Simulation summary

Hf4Zr2CN5(010) slab (space group C2/m), 4.8 Å thick film by DFT (r2SCAN) -> work function 3.32 eV
Ca5Bi3H (space group P63/mcm) by r²SCAN+rVV10 -> energy above hull 0.0 meV/atom, cohesive energy 3.36 eV/atom, density 5.54 g/cm³, formation energy with spin-orbit coupling -1.001 eV/atom
EuLuPd2 (space group P4/mmm) by DFT (r2SCAN) -> site moments (Eu) 6.85 μB
CaTe2O5 (space group P21/c), antimony at the tellurium position (SbTe), 4e (0.35, 0.14, 0.49), under optimal growth conditions for forming this defect by r²SCAN with HSE06 band edges -> formation energy with Fermi level at valence band top (charge +1) 0.10 eV, formation energy with Fermi level at valence band top (charge 0) 1.51 eV, formation energy with Fermi level at valence band top (charge -1) 3.22 eV
NaLiGe2Cl6 (space group R3) by DFT (r2SCAN) -> volume 27.4 Å³ per atom
pyroxene-type BiGaO3(001)/SiC(110) [F-43m] by r²SCAN+rVV10 with HSE06 band edges -> valence offset (film less substrate) -0.72 eV, conduction offset (film less substrate) 0.00 eV
Rh3InPbS2 (space group R-3m) by r²SCAN + SOC (remark: The undoped crystal's own electrons and holes change the coefficient by 10 μV/K or more up to 10²¹ per cm³ at 300 K, up to 10²¹ at 600 K and up to 10²¹ at 900 K, and the second set's often at heavier doping and lower temperature too. Those values, of which some even have their sign reversed, hang on the overlap, and on giving electrons and holes the same relaxation time. r2SCAN can close a real gap. HSE06 gives these bands no gap) -> undoped conductivity over relaxation time (a, 300 K) 86 ×10¹⁸ per Ω m s, undoped conductivity over relaxation time (a, 600 K) 90 ×10¹⁸ per Ω m s, undoped conductivity over relaxation time (a, 900 K) 95 ×10¹⁸ per Ω m s, undoped conductivity over relaxation time (c, 300 K) 37 ×10¹⁸ per Ω m s, undoped conductivity over relaxation time (c, 600 K) 43 ×10¹⁸ per Ω m s, undoped conductivity over relaxation time (c, 900 K) 51 ×10¹⁸ per Ω m s
Ti4Mn3Pt (space group Im-3m) by DFT (r2SCAN) -> volume 14.7 Å³ per atom
Bi3AlO6 (space group Cmc21) by DFT (r2SCAN) (remark: has imaginary modes; without LO-TO splitting) -> highest zone-center phonon frequency 752 cm⁻¹
MnFe2Ni (space group I4/mmm) by DFT (r2SCAN) -> net magnetic moment 0.52 μB per atom
KPaVO5 (space group C2/c) by r²SCAN shifted to the HSE06 gap -> refractive index at 589 nm (at 11° from c) 2.03, refractive index at 589 nm (at 13° from a) 2.25, refractive index at 589 nm (along b) 2.36
trigonal SrMg2Bi2(10-11) on a rhombohedral B(10-11) substrate by r²SCAN+rVV10 -> shortest distance across 2.16 Å
iron orthotitanate (space group Imma) by vdW-DF3-opt2 (remark: in the model cell's axes, which needn't be the real crystal's) -> elastic constant C11 214 GPa, elastic constant C12 126 GPa, elastic constant C13 140 GPa, elastic constant C33 224 GPa, elastic constant C44 45.3 GPa, elastic constant C66 28.9 GPa
Co2NiPdAl4 (space group R-3m) by DFT (r2SCAN) -> permittivity at 633 nm (ε1) 3.5, permittivity at 633 nm (ε2) 11
LiPuCo2P2 (space group P-3m1) by DFT (r2SCAN) -> sizes of spin moments (with spin-orbit coupling, Pu) 4.40 μB
SrCaGa2N2 (space group P4mm) by DFT (r2SCAN) -> highest phonon frequency 720 cm-1, mean phonon frequency 241 cm-1, Debye temperature of the mean phonon frequency 462 K, widest phonon gap 173 cm-1, zero point energy 44.8 meV/atom, isochoric specific heat at 298 K 0.441 J/(g K)
C10H16Cl2N4O8 (space group P-1) by r²SCAN+rVV10 -> field gradient Vzz (Cl) 0.60 ×10²¹ V/m², field gradient's asymmetry (Cl) 0.46, quadrupole coupling size (Cl) 1.19 MHz, highest NQR line (Cl) 0.613 MHz
SrFeAl3 (space group Pm-3m) by DFT (r2SCAN) -> interband ε2 (0.5 eV) 12, interband ε2 (0.75 eV) 9.0, interband ε2 (1 eV) 6.6, interband ε2 (1.25 eV) 6.1, interband ε2 (1.5 eV) 7.7, interband ε2 (2 eV) 14
Cs3BiPa2O9 (space group P-3m1) by DFT (r2SCAN) -> field gradient Vzz (Bi) 0.36 ×10²¹ V/m², field gradient's asymmetry (Bi) 0.00, quadrupole coupling size (Bi) 3.64 MHz, highest NQR line (Bi) 0.606 MHz, field gradient Vzz (Pa) -0.33 ×10²¹ V/m², field gradient's asymmetry (Pa) 0.00
NbZn15 (space group P-6m2) by DFT (r2SCAN) -> nearest neighbours (Zn–Zn) 2.66 Å, nearest neighbours (Nb–Zn) 2.73 Å
Cu12Sb4S13 (space group I-43m) by SCAN -> formation energy -0.28 eV per atom [lab value: formation enthalpy -0.332 eV per atom (at 298 K, by electromotive force measurements)]
NaNbTe2 (space group P63/mmc), (10-10) surface by r²SCAN+rVV10 -> surface energy 0.50 J/m²
Li3CoO (space group R-3m) by PET-OMat-S (machine-learned potential) (remark: doubtful) -> volume 12.2 Å³ per atom
C8H10N4NiO6S2 (space group P-1) by r²SCAN+rVV10 (remark: without LO-TO splitting) -> highest zone-center phonon frequency 3526 cm⁻¹
ScCo3P2 (space group C2/m) by DFT (r2SCAN) -> log moment slope with log volume 12.0, hydrostatic bulk modulus 206 GPa
trigonal La2O3(0001) on a hexagonal WN(10-10) substrate by r²SCAN+rVV10 (remark: an idealized interface; this method failed its lab check) -> inverse interface capacitance with relaxed ions -0.7 m²/F, added equivalent oxide thickness with relaxed ions -0.2 Å
C20H14Br2O2 (space group P-1) by r²SCAN+rVV10 -> formation energy -0.05 eV per atom
Li2NpZr2S6 (space group C2/m), 237Np Mössbauer spectroscopy by DFT (r2SCAN) -> isomer shift against NpAl2 (Np) 14 mm/s
La6SbAs2Te3 (space group C2/m) by hybrid DFT (HSE06) -> density of states within about 0.4 eV of the Fermi level 0.352 states/eV per atom, highest zone-centre vibration of the computed cell 165.8 cm⁻¹
zinc pyroarsenate (space group C2/c) by DFT (r2SCAN) -> energy above hull 1 meV/atom, cohesive energy 4.08 eV/atom, density 4.79 g/cm³
Pt0.143Sn0.857Se2 (space group P-3m1), random solid solution by r²SCAN+rVV10 -> volume 25.8 Å³ per atom
V5MnRu4(110) slab (space group P4/mmm), 8.3 Å thick film by r²SCAN+rVV10 (remark: doubtful: it includes the strain energy of another functional's geometry) -> surface energy 2.99 J/m²